{"compound": "PrOBr", "space_group": "No. 129", "system": "temperature: 300", "method": "self-consistent phonons (a learned potential corrected by r2SCAN+rVV10, on DFT's structure as the potential relaxed it when warm)", "lowest static mode wavenumber in the superlattice at 300 K from SCPH using an r2SCAN-corrected machine-learned force field [cm^-1]": 40, "lowest static phonon frequency among unit-cell-doubling modes at 300 K from SCPH using an r²SCAN-corrected interatomic potential [cm^-1]": 41, "static ω(Γ) of the lowest optical branch at T = 300 K (SCPH, ML potential corrected to r2SCAN) [cm^-1]": 91, "static ω of the lowest optical phonon at Γ (if polar, T = 300 K, SCPH, r²SCAN-corrected ML potential) [cm^-1]": 91, "σ^A (300 K, SCPH, r²SCAN+rVV10-corrected ML potential)": 0.19, "SCPH volume V at T = 300 K with an interatomic potential corrected to the r2SCAN level [Å^3/atom]": 21.03, "observed": "volume = 20.59 Å³/atom (293 K, diffraction)"}
{"compound": "cubic antiperovskite Ca3SnO", "system": "temperature: 300", "method": "self-consistent phonons (a learned potential corrected by r2SCAN, on DFT's structure as the potential relaxed it when warm)", "lowest static mode wavenumber in the superlattice at 300 K from SCPH using an r2SCAN-corrected machine-learned force field [cm^-1]": 59, "lowest static phonon frequency among unit-cell-doubling modes at 300 K from SCPH using an r²SCAN-corrected interatomic potential [cm^-1]": 74, "static ω(Γ) of the lowest optical branch at T = 300 K (SCPH, ML potential corrected to r2SCAN) [cm^-1]": 122, "static ω of the lowest optical phonon at Γ (if polar, T = 300 K, SCPH, r²SCAN-corrected ML potential) [cm^-1]": 122, "anharmonicity measure σ at 300 K from SCPH with an r2SCAN-corrected potential": 0.19, "SCPH volume V at T = 300 K with an interatomic potential corrected to the r2SCAN level [Å^3/atom]": 22.69, "observed": "volume = 22.59 Å³/atom (diffraction)"}
{"compound": "chalcopyrite CdGeP2", "system": "temperature: 300", "method": "self-consistent phonons (a learned potential corrected by r2SCAN, on DFT's structure as the potential relaxed it when warm)", "lowest static mode wavenumber in the superlattice at 300 K from SCPH using an r2SCAN-corrected machine-learned force field [cm^-1]": 44, "lowest static phonon frequency among unit-cell-doubling modes at 300 K from SCPH using an r²SCAN-corrected interatomic potential [cm^-1]": 54, "static ω(Γ) of the lowest optical branch at T = 300 K (SCPH, ML potential corrected to r2SCAN) [cm^-1]": 63, "static ω of the lowest optical phonon at Γ (if polar, T = 300 K, SCPH, r²SCAN-corrected ML potential) [cm^-1]": 63, "anharmonicity measure σ at 300 K from SCPH with an r2SCAN-corrected potential": 0.19, "SCPH volume V at T = 300 K with an interatomic potential corrected to the r2SCAN level [Å^3/atom]": 22.62, "observed": "volume = 22.15 Å³/atom (diffraction)"}
{"compound": "RbBiF4", "space_group": "No. 166", "system": "temperature: 300", "method": "self-consistent phonons (a learned potential corrected by r2SCAN, on DFT's structure as the potential relaxed it when warm)", "lowest static mode wavenumber in the superlattice at 300 K from SCPH using an r2SCAN-corrected machine-learned force field [cm^-1]": 17, "lowest static phonon frequency among unit-cell-doubling modes at 300 K from SCPH using an r²SCAN-corrected interatomic potential [cm^-1]": 22, "static ω(Γ) of the lowest optical branch at T = 300 K (SCPH, ML potential corrected to r2SCAN) [cm^-1]": 25, "static ω of the lowest optical phonon at Γ (if polar, T = 300 K, SCPH, r²SCAN-corrected ML potential) [cm^-1]": 25, "lattice anharmonicity σ from SCPH at 300 K, structure optimised using a machine-learned force field corrected to the r²SCAN meta-GGA": 0.4, "SCPH volume V at T = 300 K with an interatomic potential corrected to the r2SCAN level [Å^3/atom]": 18.77}
{"compound": "SrInSn", "space_group": "P63mc", "system": "temperature: 300", "method": "self-consistent phonons (a learned potential corrected by r2SCAN, on DFT's structure as the potential relaxed it when warm)", "lowest static mode wavenumber in the superlattice at 300 K from SCPH using an r2SCAN-corrected machine-learned force field [cm^-1]": 21, "lowest static phonon frequency among unit-cell-doubling modes at 300 K from SCPH using an r²SCAN-corrected interatomic potential [cm^-1]": 29, "static ω(Γ) of the lowest optical branch at T = 300 K (SCPH, ML potential corrected to r2SCAN) [cm^-1]": 49, "degree of anharmonicity at 300 K with zero-point vibrations included (SCPH, ML potential corrected to r2SCAN)": 0.54, "SCPH volume V at T = 300 K with an interatomic potential corrected to the r2SCAN level [Å^3/atom]": 32.87, "vibrational free energy at 300 K from SCPH with an r2SCAN-corrected potential [meV/atom]": -68.6}
{"compound": "BaAlGeH", "space_group": "No. 156", "system": "temperature: 300", "method": "self-consistent phonons (a learned potential corrected by r2SCAN, on DFT's structure as the potential relaxed it when warm)", "lowest static mode wavenumber in the superlattice at 300 K from SCPH using an r2SCAN-corrected machine-learned force field [cm^-1]": 41, "lowest static phonon frequency among unit-cell-doubling modes at 300 K from SCPH using an r²SCAN-corrected interatomic potential [cm^-1]": 68, "static ω(Γ) of the lowest optical branch at T = 300 K (SCPH, ML potential corrected to r2SCAN) [cm^-1]": 105, "static ω of the lowest optical phonon at Γ (if polar, T = 300 K, SCPH, r²SCAN-corrected ML potential) [cm^-1]": 105, "anharmonicity measure σ at 300 K from SCPH with an r2SCAN-corrected potential": 0.31, "SCPH volume V at T = 300 K with an interatomic potential corrected to the r2SCAN level [Å^3/atom]": 21.88, "observed": "volume = 21.32 Å³/atom (300 K, diffraction)"}
{"compound": "Ca3PN", "space_group": "Pnma", "system": "temperature: 300", "method": "self-consistent phonons (a learned potential corrected by r2SCAN, on DFT's structure as the potential relaxed it when warm)", "lowest static mode wavenumber in the superlattice at 300 K from SCPH using an r2SCAN-corrected machine-learned force field [cm^-1]": 57, "lowest static phonon frequency among unit-cell-doubling modes at 300 K from SCPH using an r²SCAN-corrected interatomic potential [cm^-1]": 57, "static ω(Γ) of the lowest optical branch at T = 300 K (SCPH, ML potential corrected to r2SCAN) [cm^-1]": 67, "anharmonicity measure σ at 300 K from SCPH with an r2SCAN-corrected potential": 0.22, "SCPH volume V at T = 300 K with an interatomic potential corrected to the r2SCAN level [Å^3/atom]": 21.09, "vibrational free energy at 300 K from SCPH with an r2SCAN-corrected potential [meV/atom]": 2.7, "observed": "Ca3PN (Pm-3m): volume = 21.16 Å³/atom (diffraction)"}
{"compound": "BaZn2P2", "space_group": "No. 62", "system": "temperature: 300", "method": "self-consistent phonons (a learned potential corrected by r2SCAN, on DFT's structure as the potential relaxed it when warm)", "lowest static mode wavenumber in the superlattice at 300 K from SCPH using an r2SCAN-corrected machine-learned force field [cm^-1]": 39, "lowest static phonon frequency among unit-cell-doubling modes at 300 K from SCPH using an r²SCAN-corrected interatomic potential [cm^-1]": 39, "static ω(Γ) of the lowest optical branch at T = 300 K (SCPH, ML potential corrected to r2SCAN) [cm^-1]": 57, "anharmonicity measure σ at 300 K from SCPH with an r2SCAN-corrected potential": 0.23, "SCPH volume V at T = 300 K with an interatomic potential corrected to the r2SCAN level [Å^3/atom]": 21.46, "vibrational free energy at 300 K from SCPH with an r2SCAN-corrected potential [meV/atom]": -21.3, "observed": "BaZn2P2 (I4/mmm): volume = 21.37 Å³/atom (diffraction)"}